{"compound": "Sr2InBi2", "space_group": "Cmc2_1", "method": "r²SCAN+rVV10", "product of resistivity and electron mean free path along the least favourable axis [×10⁻¹⁶ Ω m²]": 373}
{"compound": "LuGa(BO3)2", "space_group": "R-3", "method": "r2SCAN meta-GGA", "size of the Ga NMR quadrupolar coupling CQ [MHz]": 3.45, "highest ν_NQR(Ga) [MHz]": 1.73, "principal EFG component Vzz at the B site [×10²¹ V/m²]": 2.80, "asymmetry parameter η of the B EFG tensor": 0.00, "size of the B NMR quadrupolar coupling CQ [MHz]": 2.75, "highest ν_NQR(B) [MHz]": 1.37}
{"compound": "Y2Ni4AuAs3", "space_group": "P-4m2", "system": "neutral Y on the Ni site (site 1 of 3), 30-atom host supercell, chemical potentials taken from the elemental phases", "method": "BEEF-vdW", "remark": "doubtful: it includes the strain energy of another functional's geometry", "formation energy E_f [eV]": 1.78}
{"compound": "V7Co", "space_group": "I4/mmm", "method": "r2SCAN meta-GGA", "absorption cross section per particle volume (C_abs/V) for a small sphere immersed in water, 400 to 700 nm [μm²/μm³]": 11, "absorption cross section per particle volume (C_abs/V) for a small sphere immersed in water, 700 to 1350 nm [μm²/μm³]": 3.4}
{"compound": "Rb4TlCl5", "space_group": "I4/m", "method": "r²SCAN+rVV10", "formation energy per atom [eV/atom]": -2.06}
{"compound": "Rb2NbSe2S", "space_group": "C2/m", "method": "r²SCAN+rVV10", "average Bader volume of Rb [Å³]": 29.7, "average Bader volume of Nb [Å³]": 16.3, "average Bader volume of Se [Å³]": 46.6, "average Bader volume of S [Å³]": 34.0}
{"compound": "t-Te", "system": "at the r2SCAN+rVV10 geometry", "method": "G0W0 and the Wannier-Mott model, for the lowest exciton, which may be dark or indirect", "remark": "with the binding by the Wannier–Mott model", "computed optical gap [eV]": 0.51, "lab value": "band gap 0.34 eV (crystalline Te)"}
{"compound": "Nb3In", "space_group": "P4/mmm", "method": "r2SCAN meta-GGA", "principal EFG component Vzz at the In site [×10²¹ V/m²]": 4.52, "asymmetry parameter η of the In EFG tensor": 0.00, "size of the In NMR quadrupolar coupling CQ [MHz]": 84.3, "highest ν_NQR(In) [MHz]": 14.1}
{"compound": "MgAl2O4", "space_group": "R3m", "method": "r2SCAN meta-GGA", "formation energy per atom [eV/atom]": -3.21, "lab value": "MgAl2O4 (spinel, Fd-3m): formation enthalpy -2300.3 kJ/mol (298 K)"}
{"compound": "LuBiTe3", "space_group": "R3m", "method": "r²SCAN+rVV10", "formation energy per atom [eV/atom]": -0.89}
{"compound": "TiNi2Si2Bi", "space_group": "Pmmm", "method": "r2SCAN meta-GGA", "formation energy per atom [eV/atom]": -0.40}
{"compound": "Mn2P2S7", "space_group": "C2", "method": "r2SCAN meta-GGA", "electron m* at 10° relative to [101] [m0]": 1.2, "electron effective mass along b [m0]": 2.0, "electron m* at 4° relative to [10−1] [m0]": 3.4}
{"compound": "Ca3NiPd", "space_group": "P2_1/m", "method": "r2SCAN meta-GGA", "DOS(EF) [per eV per atom]": 0.50}
{"compound": "Ba2Fe2Ti4O13", "space_group": "C2/m", "method": "r²SCAN+U", "Ba root mean square displacement (1D RMSD) at 0 K [Å]": 0.038, "Fe root mean square displacement (1D RMSD) at 0 K [Å]": 0.039, "Ti root mean square displacement (1D RMSD) at 0 K [Å]": 0.039, "O root mean square displacement (1D RMSD) at 0 K [Å]": 0.057}
{"compound": "Sc4PTe4", "space_group": "I4/m", "method": "GGA-PBEsol", "volume per atom [Å³/atom]": 25.3}
{"compound": "FeSnAl", "space_group": "I4mm", "method": "DFT-LDA", "formation energy per atom [eV/atom]": -0.04}
{"compound": "HfCuGa", "space_group": "P6_3mc", "method": "r2SCAN meta-GGA", "density ρ [g/cm^3]": 10.72, "signed distance to the hull of all other phases (positive above) [meV/atom]": -38, "cohesive energy [eV/atom]": 4.83, "electronic density of states at the Fermi level N(EF) [per eV per atom]": 0.19}
{"compound": "Ba2IrNiO6", "space_group": "Fm-3m", "system": "+1% biaxial strain in the (001) plane", "method": "HSE06 hybrid DFT", "volume per atom [Å³/atom]": 13.1}
{"compound": "amorphous Si50Mg40Li10 oxide", "method": "r²SCAN+rVV10", "remark": "a learned potential made the glass", "harmonic cV at 100 K [J/g·K]": 0.287, "harmonic cV at 150 K [J/g·K]": 0.467, "harmonic cV at 200 K [J/g·K]": 0.616, "harmonic cV at 250 K [J/g·K]": 0.735, "harmonic cV at 300 K [J/g·K]": 0.829, "harmonic cV at 400 K [J/g·K]": 0.966}
{"compound": "Sc4Cu3Al", "space_group": "P4/mmm", "method": "r2SCAN meta-GGA", "DOS(EF) [per eV per atom]": 0.59}
{"compound": "ZnTa2N4", "space_group": "Fd-3m", "method": "r2SCAN meta-GGA", "number of electrons in occupied 3d states per Zn atom": 10, "centre of gravity of the occupied Zn 3d states with respect to the top of the valence band [eV]": -5.62, "number of electrons in occupied 5d states per Ta atom": 2.6, "centre of gravity of the occupied Ta 5d states with respect to the top of the valence band [eV]": -3.94, "number of electrons in occupied 2p states per N atom": 4.3, "centre of gravity of the occupied N 2p states with respect to the top of the valence band [eV]": -3.05}
{"compound": "CaZn2Al2", "space_group": "I4/mmm", "system": "(100) slab, 8.2-Å-thick slab", "method": "MS-PBEl", "remark": "doubtful: it includes the strain energy of another functional's geometry", "surface energy γ [J m⁻²]": 1.08}
{"compound": "C20H18N2O8", "space_group": "P-1", "method": "r²SCAN+rVV10", "electron m* at 37° relative to [10−1] [m0]": 4.4, "electron m* at 21° relative to [101] [m0]": 5.6, "electron effective mass at 3° from the normal to the ac plane [m0]": 10}
{"compound": "Ba2CaF6", "space_group": "Immm", "method": "r2SCAN meta-GGA", "lowest optical phonon frequency at Γ (imaginary shown as negative) [cm^-1]": 83.70, "average electronic part of the relative permittivity": 2.267, "direction-averaged n(0)": 1.506}
{"compound": "CuPtTaO6", "space_group": "P4_2nm", "method": "r²SCAN shifted to the HSE06 gap", "computed absorption onset relative to the band gap [eV]": 0.06, "direct-transition absorption onset at α = 10 × 10⁴ cm⁻¹ [eV]": 1.71, "coefficient of direct absorption for 589 nm light [per μm]": 31, "η_max of an ideal 0.5 μm thick solar cell (direct transitions only) [%]": 30.0}
{"compound": "CaMgSi2O6", "space_group": "C2/c", "system": "Mg vacancy", "method": "r²SCAN with HSE06 band edges", "E_ZPL (electron capture, initial charge -1) [eV]": 3.41, "E_rel (e⁻ capture at q = -1) [eV]": 1.35, "avg. phonon energy (e⁻ capture at q = -1) [meV]": 81, "lower-bound estimate of the Huang–Rhys parameter S for electron trapping in charge state -1": 16.6, "classical barrier for nonradiative electron capture in the -1 charge state [eV]": 0.78, "free-to-bound emission peak (radiative electron capture, initial q = -1) [eV]": 2.06}
{"compound": "KNaCrO4", "space_group": "P3m1", "method": "r2SCAN meta-GGA", "number of electrons in occupied 3p states per K atom": 6.0, "centre of gravity of the occupied K 3p states with respect to the top of the valence band [eV]": -10.91, "number of electrons in occupied 3d states per Cr atom": 3.9, "centre of gravity of the occupied Cr 3d states with respect to the top of the valence band [eV]": -3.37, "number of electrons in occupied 2p states per O atom": 4.8, "centre of gravity of the occupied O 2p states with respect to the top of the valence band [eV]": -1.74}
{"compound": "amorphous Si54Mg29Sr12B5 oxynitride with 25% N", "method": "r²SCAN with HSE06's shift", "remark": "a learned potential made the glass", "computed Tauc gap [eV]": 5.340, "n (λ = 633 nm)": 1.699}
{"compound": "CrPd3Cu2", "space_group": "Cmmm", "method": "r2SCAN meta-GGA", "total magnetic moment per atom [Bohr magnetons per atom]": 0.00}
{"compound": "Ruddlesden-Popper SrLa2Al2O7", "space_group": "I4/mmm", "method": "HSE06 hybrid DFT", "elastic modulus E at the HSE06 level [GPa]": 250, "elastic shear modulus μ at the HSE06 level [GPa]": 99, "bulk modulus (K) [GPa]": 177.2, "lab value": "shear modulus 100 GPa (polycrystal, 88.1% dense, ultrasonic), bulk modulus 137 GPa"}
{"compound": "Sc4Ir3In", "space_group": "P4/mmm", "method": "r2SCAN meta-GGA", "real part of the dielectric constant at a wavelength of 633 nm": -3.5, "ε2 at 633 nm": 10}
{"compound": "Cu6GaGe", "space_group": "P-6m2", "method": "r2SCAN meta-GGA", "Cu 3d projected DOS at the Fermi level (states/eV per Cu atom)": 0.12, "Ga 4s projected DOS at the Fermi level (states/eV per Ga atom)": 0.081, "Ga 4p projected DOS at the Fermi level (states/eV per Ga atom)": 0.53, "Ge 4s projected DOS at the Fermi level (states/eV per Ge atom)": 0.084, "Ge 4p projected DOS at the Fermi level (states/eV per Ge atom)": 0.45}